Simulation summary

Task: estimate the r²SCAN+U result for AgCuCrF6 (C2/c, no. 15).
Answer: computed electronic band gap 1.31 eV

Q: What does r²SCAN+rVV10 give for thallium indium selenide (P63/mmc, no. 194)?
A: The computed electronic band gap is 0.09 eV.
Experimentally, TlInSe2 (I4/mcm) has a band gap of 1.2 eV (indirect).

Task: estimate the HSE06 result for FeNi6Pt (P4/mmm, no. 123).
Answer: computed electronic band gap 0.00 eV

Task: estimate the HSE06 result for ScAs (P63/mmc).
Answer: computed electronic band gap 0.00 eV
As measured, ScAs (Fm-3m) has a band gap of 0 eV (metallic, no gap).

Task: estimate the HSE06 result for BaLaSbSe (R3m).
Answer: computed electronic band gap 0.76 eV

Q: What does r2SCAN give for CaAuSn2 (Cmcm, no. 63)?
A: The computed electronic band gap is 0.00 eV.

Task: estimate the r2SCAN result for Ti2Cu (I4/mmm, no. 139).
Answer: computed electronic band gap 0.00 eV

Task: estimate the HSE06 result for SrAg2GeP (I4mm, no. 107).
Answer: computed electronic band gap 0.00 eV

Q: What does evGW0@r²SCAN give for BaP2O4H4 (Ccce, no. 68)?
A: The computed electronic band gap is 7.98 eV.

Q: What does r2SCAN give for L12 Pt3Cd ((001) plane strained biaxially by +1.6%)?
A: The computed electronic band gap is 0.00 eV.

Task: estimate the r2SCAN result for YZn (Cmcm, no. 63).
Answer: computed electronic band gap 0.00 eV
Experiment gives YZn (Pm-3m) a band gap of 0 eV (a metal, no gap).

Task: estimate the HSE06 result for Sn4S2SeTe (R3m, no. 160).
Answer: computed electronic band gap 0.35 eV